First-principles data

* Ba2ScVO6 (Fm-3m): r²SCAN+rVV10 volume per atom 12.9 Å3/atom
* K2Te (Fm-3m), +1% biaxial strain in the (001) plane: r²SCAN volume per atom 46.3 Å3/atom; vs experiment: unstrained K2Te (Fm-3m): volume = 45.15 Å³/atom (diffraction)